First-principles data

## ZnTeO4 (Pnc2, No. 30)
r2SCAN meta-GGA results
switching barrier upper bound: 130 meV/atom
polar well depth upper bound: 130 meV/atom
ideal switching field upper bound: 41.0 MV/cm
non-polar reference's energy above the crystal: 130 meV/atom

## Ca3SeC3 (P-6m2, No. 187)
PET-MAD-S 1.6+D3(BJ) (machine-learned potential) results
remark: without LO-TO splitting
top optical phonon: 1757 cm⁻¹

## WTaNb2C2 (P3m1)
mBEEF results
density of states within about 0.2 eV of the Fermi level: 0.343 states/eV per atom

## Au5Ga (P21/m, No. 11)
r2SCAN meta-GGA results
remark: elastically unstable
elastic constant (C11): 170 GPa
elastic constant (C12): 138 GPa
elastic constant (C13): 113 GPa
elastic constant (C22): 132 GPa
elastic constant (C23): 108 GPa
elastic constant (C33): 133 GPa

## PtRuAl2 (Fm-3m, No. 225)
RPA@r2SCAN results
energy of formation: -0.9 eV per atom

## Ca3Rh7Ga2 (R-3m, No. 166)
r2SCAN meta-GGA results
shear modulus: 60.8 GPa
Young's modulus: 159 GPa
Poisson ratio: 0.31
density: 7.87 g/cm³
hydrostatic bulk modulus: 140 GPa
universal anisotropy index: 0.29

## P4/nmm LaSF(001) on Fd-3m Ge(100)
r2SCAN+rVV10 with HSE06 band edges results
valence offset (film less substrate): -2.65 eV
conduction offset (film less substrate): -0.972 eV

## tetragonal SiS2, S-on-Si antisite
r2SCAN with HSE06 band edges results
transition level above valence band (-1/-2): 2.89 eV
transition level below conduction band (-1/-2): 1.31 eV
transition level above valence band (-2/-4): 4.12 eV
transition level below conduction band (-2/-4): 0.08 eV

## CdSb-type ZnAs, temperature: 300, bands: hse06, carriers: electrons, doping: 19
AMSET without the carriers' screening of phonons (r2SCAN's bands fitted to HSE06's, with spin-orbit coupling) results
Seebeck coefficient with 10¹⁹ electrons per cm³ at 300 K by AMSET: -252 μV/K

## Mn2Co3Si (P-3m1, No. 164), (0001) slab
r2SCAN meta-GGA results
surface energy: 2.7 J/m²

## ScZr2Ir2AgSnSb2 (Imm2, No. 44)
HSEsol results
energy of formation: -0.9 eV per atom

## chalcostibite CuSbS2
r2SCAN+D4 results
volume: 21 Å³ per atom
expt.: volume = 20.69 Å³/atom (diffraction)

## YbRu2Ge2 (I4/mmm)
r2SCAN meta-GGA results
colour CIELAB (L*): 72
colour CIELAB (a*): 2
colour CIELAB (b*): 3
colour CIELAB (C*): 4

## Ga7AlAs8 (F-43m)
r2SCAN meta-GGA results
bulk modulus: 73 GPa

## W4Al3B4 (Immm, No. 71)
r2SCAN+rVV10, with independent particles results
film's extinction coefficient k at 193 nm: 2.70
film's refractive index n at 193 nm: 1.97
thickness for an optical density of 3 at 193 nm: 39 nm

## SrIrPtAl2 (P4/nmm, No. 129)
r2SCAN meta-GGA results
width of hyperbolic range: 0.00 eV
mean interband ε2 from 800 to 2500 nm: 29

## LuNi4As2 (P42/mnm, No. 136)
r2SCAN meta-GGA results
states at the Fermi level per eV per atom of its element (Lu 5d): 0.46
states at the Fermi level per eV per atom of its element (Lu 4f): 0.003
states at the Fermi level per eV per atom of its element (Ni 3d): 0.78
states at the Fermi level per eV per atom of its element (As 4s): 0.020
states at the Fermi level per eV per atom of its element (As 4p): 0.34

## La3Zn3Ge2SbO14 (P3, No. 143)
r2SCAN meta-GGA results
net moment: 0.0 μB per atom

## Pt2Cu5 (C2/c, No. 15)
r2SCAN meta-GGA results
plasma frequency: 5.11 eV
rms Fermi velocity: 6.41 ×10⁵ m/s
resistivity times mean free path: 12.7 ×10⁻¹⁶ Ω m²
lowest plasma frequency: 4.37 eV
highest plasma frequency: 5.86 eV
resistivity times mean free path along best axis: 10.2 ×10⁻¹⁶ Ω m²

## Ca4Ag3Sn (R-3m, No. 166)
r2SCAN meta-GGA results
nearest neighbours (Ca–Ag): 3.18 Å
nearest neighbours (Ca–Sn): 3.23 Å

## Li4MnAlO6 (C2, No. 5)
r2SCAN+U results
volume: 8 Å³ per atom

## LiMnPuO6 (P-31c)
r2SCAN+U results
sizes of spin moments (with spin-orbit coupling, Mn): 2.55 μB
sizes of spin moments (with spin-orbit coupling, Pu): 1.24 μB
net spin moment (with spin-orbit coupling): 3.95 μB per formula unit

## Ag5Pb2O6 (P-31m, No. 162), neutral Ag-site vacancy (6-fold site), 26-atom cell, from the pure elements
TPSS results
remark: doubtful: it includes the strain energy of another functional's geometry
defect formation energy: 0.5 eV

## Ti3Fe2 (P4/mmm)
r2SCAN meta-GGA results
mean interband ε2 from 800 to 2500 nm: 32

## ScZr3N4 (Pm-3m, No. 221), (100) slab
r2SCAN meta-GGA results
surface energy: 1.5 J/m²

## CrPSe4 (P-1)
HISS results
calculated widest gap near the Fermi level: 1.662 eV
calculated gap between filled and empty levels: 1.662 eV
largest spin moment on one atom: 3.227 μB

## C11H13CrNO5S (P-1, No. 2)
HSE06 hybrid DFT results
calculated band gap: 3.2 eV

## BaCaMgTe3 (Cmcm, No. 63), +3% biaxial strain in the (100) plane
HSEsol results
calculated band gap: 2.3 eV

## La3SbS6 (Cmc21, No. 36), conduction electrons
r2SCAN with spin–orbit coupling results
Seebeck coefficient at 300 K (doping 1e+18 per cm³): -583 μV/K
Seebeck coefficient at 300 K (doping 1e+19 per cm³): -386 μV/K
Seebeck coefficient at 300 K (doping 1e+20 per cm³): -195 μV/K

## ScAlGe (I4/mmm, No. 139)
r2SCAN meta-GGA results
lattice constant a: 3.951 Å
lattice constant c: 13.73 Å
density: 4.479 g/cm³
mean distance to the nearest neighbour: 2.745 Å
shortest distance between two atoms: 2.744 Å

## MgZnMnF6 (P-31c), (10-10) surface, ending in ZnF2 (out of MgZnF4) over MgF2 (out of MgZnF4) and Mn2F4, from the bulk band edges
HSE06 hybrid DFT results
surface ionization energy: 7.2 eV

## Y3Ni2CuAl3, (10-10) surface slab, about 12 Å thick (on the ordered crystal's own axes), with Sc for the outermost Y
r2SCAN meta-GGA results
work function: 3.4 eV